ordered Cs<sub>2.5</sub>Li<sub>0.5</sub>As (P6<sub>3</sub>/mmc, no. 194) by r2SCAN+rVV10 => energy above hull 10 meV/atom, cohesive energy 1.98 eV/atom, density 4.01 g/cm³
SrCaAg (I4mm, no. 107) by r2SCAN => energy above hull 48 meV/atom, cohesive energy 2.42 eV/atom, density 3.82 g/cm³
RbErS2 (R-3m) by r2SCAN+rVV10 (remark: 4f levels left out) => energy above hull 0.0 meV/atom, density 5.00 g/cm³
KAgPuS3 (P21/m) by r2SCAN+rVV10 => energy above hull 38 meV/atom, cohesive energy 4.20 eV/atom, density 5.32 g/cm³, formation energy with spin-orbit coupling -1.375 eV/atom
CmVO4 (I41/amd) by r2SCAN => energy above hull 0.0 meV/atom, cohesive energy 6.47 eV/atom, density 7.03 g/cm³, net moment 0.00 μB per formula unit, formation energy with spin-orbit coupling -3.159 eV/atom
NaCaYCdF<sub>8</sub> (I-4m2, no. 119) by r2SCAN => energy above hull 16 meV/atom, cohesive energy 4.96 eV/atom, density 4.38 g/cm³
KCuRe<sub>2</sub>O<sub>8</sub> (P-3, no. 147) by r2SCAN => energy above hull 37 meV/atom, cohesive energy 5.25 eV/atom, density 5.15 g/cm³, formation energy with spin-orbit coupling -1.696 eV/atom
NOClF4 (I4cm) by r2SCAN+rVV10 => energy above hull 0.0 meV/atom, cohesive energy 2.46 eV/atom, density 2.46 g/cm³
K<sub>2</sub>Na<sub>4</sub>Ge<sub>2</sub>O<sub>7</sub> (P2<sub>1</sub>, no. 4) by r2SCAN => energy above hull 2 meV/atom, cohesive energy 4.14 eV/atom, density 3.13 g/cm³
orthorhombic perovskite ScVO<sub>3</sub> by r2SCAN+U => energy above hull 35 meV/atom, density 4.62 g/cm³
Sr<sub>3</sub>Al<sub>2</sub>O<sub>5</sub>Cl<sub>2</sub> (P2<sub>1</sub>2<sub>1</sub>2<sub>1</sub>, no. 19) by r2SCAN => energy above hull 0.0 meV/atom, cohesive energy 5.65 eV/atom, density 3.71 g/cm³
C<sub>12</sub>H<sub>13</sub>CuN<sub>3</sub>O<sub>6</sub> (P-1, no. 2) by r2SCAN+rVV10 => energy above hull 322 meV/atom, cohesive energy 4.80 eV/atom, density 1.82 g/cm³
NaCu<sub>2</sub>AmF<sub>8</sub> (I422, no. 97) by r2SCAN+U => energy above hull 0.0 meV/atom, density 5.89 g/cm³, formation energy with spin-orbit coupling -2.808 eV/atom
TlCeHgTe3 (Cmcm) by r2SCAN+rVV10 => energy above hull 0.0 meV/atom, cohesive energy 3.38 eV/atom, density 7.59 g/cm³, formation energy with spin-orbit coupling -0.869 eV/atom
Ca<sub>2</sub>HgO<sub>2</sub>Br<sub>2</sub> (C2/m, no. 12) by r2SCAN => energy above hull 0.0 meV/atom, cohesive energy 3.98 eV/atom, density 5.29 g/cm³, formation energy with spin-orbit coupling -2.124 eV/atom
Cs2NaAlH6 (Fm-3m) by r2SCAN => energy above hull 10 meV/atom, cohesive energy 2.33 eV/atom, density 3.37 g/cm³
TlAgSr<sub>2</sub>Br<sub>6</sub> (R3, no. 146) by r2SCAN+rVV10 => energy above hull 81 meV/atom, cohesive energy 3.49 eV/atom, density 4.60 g/cm³, formation energy with spin-orbit coupling -1.644 eV/atom
Na4U3RuN8 (R-3m) by r2SCAN => energy above hull 49 meV/atom, cohesive energy 5.01 eV/atom, density 7.69 g/cm³, formation energy with spin-orbit coupling -0.978 eV/atom
YPuNBr<sub>3</sub> (C2/m, no. 12) by r2SCAN+rVV10 => energy above hull 11 meV/atom, cohesive energy 4.88 eV/atom, density 6.22 g/cm³, formation energy with spin-orbit coupling -1.982 eV/atom
LiAgGeO<sub>3</sub> (Pnma, no. 62) by r2SCAN => energy above hull 61 meV/atom, cohesive energy 4.31 eV/atom, density 6.01 g/cm³
C<sub>10</sub>H<sub>10</sub>N<sub>2</sub>O<sub>4</sub> (P-1, no. 2) by r2SCAN+rVV10 => energy above hull 298 meV/atom, cohesive energy 4.93 eV/atom, density 1.50 g/cm³
Tl4WO5 (I4/m) by r2SCAN => energy above hull 11 meV/atom, cohesive energy 4.48 eV/atom, density 9.90 g/cm³, formation energy with spin-orbit coupling -1.363 eV/atom
Rb<sub>2</sub>NaInF<sub>6</sub> (Fm-3m, no. 225) by r2SCAN => energy above hull 0.0 meV/atom, cohesive energy 4.04 eV/atom, density 4.33 g/cm³
C9H25NOPbSi2 (P-1) by r2SCAN+rVV10 => energy above hull 122 meV/atom, cohesive energy 4.08 eV/atom, density 1.87 g/cm³, formation energy with spin-orbit coupling -0.271 eV/atom
Cu3FeO6 (Cmmm) by r2SCAN+U => energy above hull 154 meV/atom, density 5.76 g/cm³
Ba<sub>2</sub>GeP<sub>2</sub> (P2<sub>1</sub>/c, no. 14) by r2SCAN+rVV10 => energy above hull 0.0 meV/atom, cohesive energy 4.19 eV/atom, density 4.62 g/cm³
tetragonal sodium metatantalate (P4/mbm, no. 127) by r2SCAN => energy above hull 8 meV/atom, cohesive energy 6.40 eV/atom, density 7.05 g/cm³, formation energy with spin-orbit coupling -2.888 eV/atom; vs expt.: NaTaO3 (orthorhombic perovskite, Pnma): formation enthalpy = -1378 kJ/mol (powder, 298 K, oxide melt solution calorimetry with thermochemical cycle); NaTaO3 (perovskite type, Pnma): density = 7.119 g/cm³ (X-ray cell volume)
rhombohedral NaPu2Br6 (R3) by r2SCAN+rVV10 => energy above hull 48 meV/atom, cohesive energy 3.79 eV/atom, density 5.32 g/cm³, formation energy with spin-orbit coupling -1.804 eV/atom
monoclinic RbK2Tl3Cl6 (C2/m) by r2SCAN+rVV10 => energy above hull 23 meV/atom, cohesive energy 3.19 eV/atom, density 4.27 g/cm³, formation energy with spin-orbit coupling -1.682 eV/atom
Rb<sub>2</sub>UHfO<sub>6</sub> (Fm-3m, no. 225) by r2SCAN => energy above hull 30 meV/atom, cohesive energy 6.14 eV/atom, density 7.61 g/cm³, formation energy with spin-orbit coupling -3.124 eV/atom
ordered ZrPdSn<sub>0.5</sub>Ge<sub>0.5</sub> (Pm, no. 6) by r2SCAN => energy above hull 64 meV/atom, cohesive energy 5.30 eV/atom, density 7.98 g/cm³, formation energy with spin-orbit coupling -0.843 eV/atom
low-cristobalite aluminum orthophosphate (C222<sub>1</sub>, no. 20) by r2SCAN => energy above hull 8 meV/atom, cohesive energy 5.91 eV/atom, density 2.29 g/cm³; vs expt.: density = 2.28 g/cm³ (orthorhombic (pseudotetragonal), calculated from X-ray cell)